Crystal  Symmetry  System  Functional  Remark  Result  experimental value
Sr5(PO4)3F  P63/m  (0001) surface, ending in half a plane of Sr over 3 O  r2SCAN meta-GGA  -  E − E$_{VBM}$ of occupied surface states 0.19 eV; isotropic part of the surface stress tensor (positive for tension) 0.3 N/m  -
Hf$_3$ZrS$_8$ (hafnium zirconium sulfide)  R$\bar{3}$m, #166  electron carriers  HSE06 + SOC  -  highest power factor normalised by the relaxation time at 300 K 13 ×10¹⁰ W/(m K² s); highest power factor normalised by the relaxation time at 600 K 39 ×10¹⁰ W/(m K² s); highest power factor normalised by the relaxation time at 900 K 67 ×10¹⁰ W/(m K² s)  -
URuB4  Cmmm  -  r2SCAN meta-GGA  -  elastic modulus c$_{44}$ 224 GPa; elastic modulus c$_{55}$ 163 GPa; elastic modulus c$_{66}$ 193 GPa  -
Sn$_4$PtS$_8$Se$_2$  P3m1, #156  Sb replacing Sn ($\mathrm{Sb_{Sn}}$) (site 2 of 4), 8.33% Sb doping  r2SCAN+rVV10  doubtful  net spin magnetization integrated over the cell 0.005 μ_B; maximum local spin moment 0.001 μ_B  -
non-crystalline HfSiON (30.9 at.% Hf, 5.9 at.% Si, 42.3 at.% O and 20.9 at.% N)  -  -  r2SCAN+rVV10  a learned potential made the glass  density ρ 8.843 g/cm3; Young modulus 152.096 GPa; ⟨CN_cation⟩ 5.739; mean bond length 2.078 angstrom; energy of formation from the elements -2.896 eV/atom  -
L12 TaIr3  Pm-3m  neutral Ta vacancy, Ta-rich  r2SCAN meta-GGA  -  formation energy 5.07 eV  -
intermetallic Sc$_4$Ag$_3$Sn  P4/mmm, #123  -  r2SCAN meta-GGA  -  Sn 5p electron count per atom (filled states) 3.5; mean energy of the filled tin 5p states measured from the Fermi level -2.79 eV  -
intermetallic HfWMn$_2$  P4/mmm, #123  -  r2SCAN meta-GGA  -  imaginary part of the dielectric constant due to interband transitions at 3 eV 29; imaginary part of the dielectric constant due to interband transitions at 5 eV 14  -
lanthanum metaphosphate  Cc, #9  -  r2SCAN meta-GGA  -  mean atomic volume 16.2 Å³/atom  LaP3O9 (C2221): volume 13.90 Å³/atom (diffraction)
Ba$_2$CaI$_6$ (barium calcium iodide)  P2$_1$/c, #14  -  HSE06 hybrid DFT  -  theoretical direct band gap 4.78 eV  -
Co3Pt13  Amm2  -  r2SCAN meta-GGA  -  Drude plasma energy ħΩ_p 4.66 eV; root-mean-square Fermi velocity 3.57 ×10⁵ m/s; ρλ 10.2 ×10⁻¹⁶ Ω m²; smallest principal plasma frequency 4.12 eV; highest plasma frequency ω$_p$ in any direction 5.22 eV; resistivity × MFP along the best axis 7.90 ×10⁻¹⁶ Ω m²  -
CuInMo$_2$O$_8$ (copper indium molybdenum oxide)  C2/c, #15  -  HSE06 + SOC  -  intrinsic electrical conductivity divided by the relaxation time at 600 K 0.00013 ×10¹⁸ per Ω m s; intrinsic electrical conductivity divided by the relaxation time at 900 K 0.0091 ×10¹⁸ per Ω m s  -
HgGeS  Pmmn, #59  p-type carriers  HSE06 + SOC  -  thermopower at 600 K for a doping level of 1e+18 cm⁻³ -5 uV/K; thermopower at 600 K for a doping level of 1e+19 cm⁻³ -3 uV/K; thermopower at 600 K for a doping level of 1e+20 cm⁻³ 9 uV/K; thermopower at 600 K for a doping level of 1e+21 cm⁻³ 29 uV/K  -
TlAlSiO4  Pnma  F on O's site, site 4c at 0.01 0.25 0.56, in the growth that favours it most  r2SCAN with HSE06 band edges  further charges may be stable  formation energy in the +1 charge state with the Fermi level at the valence band maximum -2.15 eV; formation energy in the -1 charge state with the Fermi level at the valence band maximum 7.36 eV  -
intermetallic RhPd$_2$Ga$_8$  C2/m, #12  -  r2SCAN meta-GGA  -  elastic modulus c$_{44}$ 33.1 GPa; elastic modulus c$_{55}$ 30.4 GPa; elastic modulus c$_{66}$ 28.3 GPa; elastic modulus c$_{15}$ -18.9 GPa; elastic modulus c$_{25}$ -1.6 GPa; elastic modulus c$_{35}$ -14.0 GPa  -
RbAuS (rubidium gold sulfide)  Cmcm, #63  -  r2SCAN meta-GGA  -  minimum optical phonon frequency ω$_{min}$ at the Γ point (imaginary modes negative) 34.43 cm-1; directionally averaged lattice thermal conductivity κ$_L$ at 300 K 0.937 W/m·K; isotropic average of the lattice thermal conductivity tensor at 300 K in the absence of isotopic disorder 0.940 W/m·K  -
La$_3$Ti$_4$O$_{12}$ (lanthanum titanium oxide)  Amm2, #38  -  HSE06 hybrid DFT  -  highest Ti on-site moment magnitude within atom-centered spheres 0.17 μ_B  -
intermetallic Zr$_6$CuBi$_2$(0001) slab  P$\bar{6}$2m, #189  Zr$_3$Cu-terminated, with Zr$_3$Bi$_2$ beneath and, on the other side, Zr$_3$Bi$_2$-terminated, with Zr$_3$Cu beneath  r2SCAN meta-GGA  -  γ$_{avg}$ 1.68 J m-2; directionally averaged mean tensile surface stress f 1.3 N/m  -
EuPdGa3  Cmcm  (001) surface, ending in EuPdGa over 2 Ga  r2SCAN meta-GGA  -  work function Φ 3.37 eV  -
PuAlB$_4$ (plutonium aluminum boride)  Pbam, #55  -  r2SCAN meta-GGA  -  Drude plasma energy ħΩ_p 0.73 eV; root-mean-square Fermi velocity 1.54 ×10⁵ m/s; ρλ 230 ×10⁻¹⁶ Ω m²; smallest principal plasma frequency 0.37 eV; highest plasma frequency ω$_p$ in any direction 1.11 eV; resistivity × MFP along the best axis 113 ×10⁻¹⁶ Ω m²  -
BiSb2  Cm  -  r2SCAN+rVV10  -  K$_0$ 38 GPa  -
Sr$_2$Sb$_2$Te(101) slab  I4/mmm, #139  t$_{film}$ = 12.5 Å  MS0  doubtful: it includes the strain energy of another functional's geometry  surface energy σ 0.42 J m-2  -
Ba$_2$Cu$_2$ThS$_5$ (barium copper thorium sulfide)  C2/m, #12  -  r2SCAN meta-GGA  -  shortest Cu–S distance 2.31 angstrom; shortest Th–S distance 2.76 angstrom; shortest Ba–S distance 3.09 angstrom  -
Sr$_2$Cu$_3$P$_4$ (strontium copper phosphide)  Ibam, #72  -  r2SCAN meta-GGA  -  EFG V$_{zz}$ (Sr) -1.62 ×10²¹ V/m²; electric field gradient asymmetry η at the strontium nucleus 0.36; magnitude of e²qQ/h at the Sr site 11.9 MHz; highest ν$_{NQR}$(Sr) 1.97 MHz  -
C7H7Cl2N  P21/c  -  r2SCAN+rVV10  -  C 2p electron count per atom (filled states) 2.8; carbon 2p band centre (filled states only, valence band top at zero) -4.58 eV; H 1s electron count per atom (filled states) 0.7; hydrogen 1s band centre (filled states only, valence band top at zero) -5.44 eV; N 2p electron count per atom (filled states) 3.6; nitrogen 2p band centre (filled states only, valence band top at zero) -2.90 eV  -
intermetallic LaRhIrAl$_5$  Imm2, #44  -  r2SCAN meta-GGA  -  elastic modulus c$_{44}$ 43.7 GPa; elastic modulus c$_{55}$ 42.3 GPa; elastic modulus c$_{66}$ 68.8 GPa  -
LaInTe (lanthanum indium telluride)  P4/nmm, #129  -  HISS  -  theoretical bandgap 0.00 eV  -
BaSrO$_2$ (barium strontium oxide)  P$\bar{6}$m2, #187  -2% strain applied along the [11$\bar{2}$0] axis  DFT (PBEsol)  -  static dielectric constant 18.3  -
bixbyite yttrium oxide  -  defect pair of Si replacing Y and the O self-interstitial ($\mathrm{Si_{Y}}$–$\mathrm{O_{i}}$)  HSE06 hybrid DFT  -  pair binding energy for ($\mathrm{Si_{Y}}$–$\mathrm{O_{i}}$)$^{•}$ formed from $\mathrm{Si_{Y}}^{•}$ + $\mathrm{O_{i}}^{×}$ (isolated defects minus complex) 0.51 eV; pair binding energy for ($\mathrm{Si_{Y}}$–$\mathrm{O_{i}}$)′ formed from $\mathrm{Si_{Y}}^{•}$ + $\mathrm{O_{i}}$′′ (isolated defects minus complex) 1.02 eV; pair binding energy for ($\mathrm{Si_{Y}}$–$\mathrm{O_{i}}$)′′′ formed from $\mathrm{Si_{Y}}$′ + $\mathrm{O_{i}}$′′ (isolated defects minus complex) -0.20 eV  -
Hf7AlN2  Fm-3m  -  BEEF-vdW  -  K$_0$ 154 GPa  -
CdHg$_2$ZnTe$_4$ (cadmium mercury zinc telluride)  I$\bar{4}$, #82  -  HSE06 hybrid DFT  -  theoretical bandgap 0.81 eV  -
V$_7$S$_8$ (vanadium sulfide)  P$\bar{1}$, #2  calculated at 300 K  r2SCAN meta-GGA  -  median mean free path of heat-carrying phonons 57 nm; median group velocity of heat-carrying phonons 3.5 km s⁻¹; median lifetime of heat-carrying phonons 14 ps  -